Computed values

Hf2TiSe6 (R-3), (0001) in-plane biaxial strain of -1.5% by rVV10 -> atomic volume 24.2 Å³/atom
Fe3Pt4Zn (Pmmm) by DFT-r2SCAN -> atomic volume 14.0 Å³/atom
CsGaS2-mC16 by r2SCAN+rVV10 -> atomic volume 30.2 Å³/atom; vs lab value: volume = 30.83 Å³/atom (diffraction)
TeSe2 (P2_1/c) by r2SCAN+rVV10 -> atomic volume 30.0 Å³/atom
LaAu3As2 (C2/m) by DFT-PBEsol -> atomic volume 20.8 Å³/atom
Pd2Al (Pnma) by DFT-r2SCAN -> atomic volume 14.3 Å³/atom
TiSi3NbC5 (P3m1) by GAM -> atomic volume 11.6 Å³/atom
Zr2Nb2C3N (R-3m) by DFT-r2SCAN -> atomic volume 11.9 Å³/atom
Rb2Li2GeS4 (C2/c) by r2SCAN+rVV10 -> atomic volume 24.6 Å³/atom
Zn2OS (I-42d), (100) in-plane biaxial strain of -1.2% by BEEF-vdW -> atomic volume 16.0 Å³/atom
Mg3Pd4Ga2 (P-3m1), -2.4% biaxial strain in the (0001) plane by DFT-PBEsol -> atomic volume 14.8 Å³/atom
Sc5RuAl4 (P4/mmm) by SevenNet-0 (machine-learned potential) -> atomic volume 18.9 Å³/atom
HfZrNbSe6 (R3) by r2SCAN+D3(BJ) -> atomic volume 24.0 Å³/atom
Pd3Tl2Sb (Cmcm) by DFT-r2SCAN -> atomic volume 20.4 Å³/atom
Sn2GeSi (R3m), (0001) in-plane biaxial strain of +1.5% by DFT-r2SCAN -> atomic volume 28.6 Å³/atom
SnMo3SiN5 (P-3), ISPIN = 1 by r2SCAN+rVV10 -> atomic volume 11.8 Å³/atom